First-principles data

When a substitutional nitrogen impurity at the oxygen site (next to 1 Mo, 1 Ti and 1 V) in V2TiMoO8 (space group Immm) (1 in every 24 substituted) is calculated with r2SCAN+D3(BJ)-ATM (remark: doubtful: it includes the strain energy of another functional's geometry), the ΔE_sub is 2.96 eV.
We ran rVV10 on InGaS3 (space group Cmc21) ((010) in-plane biaxial strain of +1.5%) and found that its lowest zone-centre optic mode frequency (negative when imaginary) is 40.03 1/cm.
When C2H8Mn2N2Se2 (space group Pbca) is calculated with r2SCAN+rVV10, the absolute value of the nuclear quadrupole coupling constant of manganese is 14.1 MHz, the highest zero-field quadrupole resonance frequency of the Mn nuclei is 4.06 MHz, the main component Vzz of the EFG tensor at C is 2.53 ×10²¹ V/m², the η of the EFG at C is 0.33, the main component Vzz of the EFG tensor at Se is 1.97 ×10²¹ V/m² and the η of the EFG at Se is 0.80.
We ran PET-OMAD-S+D3(BJ) (machine-learned potential) on InGa6P3As4 (space group R3m) (+3% biaxial strain in the (0001) plane, other dimensions held) and found that its E_strained − E_unstrained is 20.00 meV per atom and its ⟨σ∥⟩ (tension positive) is 4.643 GPa.
When Zn4TeSe3 (space group I-42m) (temperature: 300) is calculated with Boltzmann equation in r2SCAN+rVV10, the mean κ_lat at T = 300 K obtained by solving the phonon Boltzmann equation with r2SCAN force constants is 13.14 W/mK, the lowest directional κL at 300 K (r2SCAN, phonon BTE) is 12.96 W/mK, the ratio of maximum to minimum directional lattice thermal conductivity at 300 K from the Boltzmann transport equation with the r2SCAN functional is 1.02 and the mean fractional phonon linewidth ⟨Γ/ω⟩ at T = 300 K from vdW-corrected r²SCAN is 1.0 %.
We ran r2SCAN+rVV10 on a cubic SiGe(110)/hexagonal WS2(0001) junction and found that its ideal work of separation is 0.27 J/m², its shortest nearest-neighbour distance across the interface is 3.27 Å and its interfacial dipole energy is -0.01 eV.
We ran DFT-HSE06 on CsNiF3 (space group Pm-3m) and found that its formation energy per atom is -2.58 eV/atom.
When NiMn2O8 (space group P-3) is calculated with r2SCAN+U+rVV10, the elastic stiffness constant C11 is 65.2 GPa, the elastic stiffness constant C12 is -2.9 GPa, the elastic stiffness constant C13 is 17.7 GPa, the elastic stiffness constant C33 is 39.5 GPa, the elastic stiffness constant C44 is 22.6 GPa and the elastic stiffness constant C14 is -8.8 GPa.
We ran DFT-r2SCAN on Ni4AgIn (space group F-43m) and found that its log-log slope of magnetic moment versus volume is 4.95 and its bulk modulus B is 156 GPa.
When Ni8RuPt2 (space group P-1) is calculated with DFT-r2SCAN, the main component Vzz of the EFG tensor at Ru is -2.44 ×10²¹ V/m², the η of the EFG at Ru is 0.75, the absolute value of the nuclear quadrupole coupling constant of ruthenium is 27.2 MHz and the highest zero-field quadrupole resonance frequency of the Ru nuclei is 7.49 MHz.
When NaLi2Nb3O6 (space group Cm) is calculated with LDA+U, the calculated lowest direct bandgap is 1.656 eV.
When InTa3(PO4)6 (space group Pc) is calculated with r2SCAN + spin-orbit coupling, the spin splitting of the valence band is 1 meV, the conduction-band spin splitting is 21 meV and the coefficient α of the linear-in-k spin splitting in the conduction band is 0.18 eV Å.
When LaAu2Ge (space group P63/mmc) is calculated with DFT-r2SCAN, the unscreened plasma energy of the conduction electrons is 4.53 eV, the smallest eigenvalue of the unscreened plasma frequency tensor is 3.19 eV, the lowest-energy plasmon is 12.84 eV, the LSPR quality factor −ε′/ε″ (λ = 633 nm) is 0.05, the solar absorptivity of the opaque material is 43 % and the luminous transmittance T_lum for a 10 nm thin film is 32 %.
When SnS (tin monosulfide) (space group Pmn21) is calculated with r2SCAN+rVV10 (remark: doubtful: it relaxed to a cell whose proportions differ from the given one's by over 8%), the volume per atom is 26.4 Å^3/atom. As measured, SnS (Pnma) has a volume of 24.19 Å³/atom (diffraction).
When MnFe2CoP2 (space group Pmc21) is calculated with DFT-r2SCAN, the ρλ figure of merit along the worst transport axis is 70.4 ×10⁻¹⁶ Ω m² and the current spin polarisation P is 45 %.
When HgBiAs (space group Cmcm) is calculated with r2SCAN+rVV10, the absorptive part of the interband relative permittivity at 3 eV is 8.5 and the absorptive part of the interband relative permittivity at 5 eV is 2.5.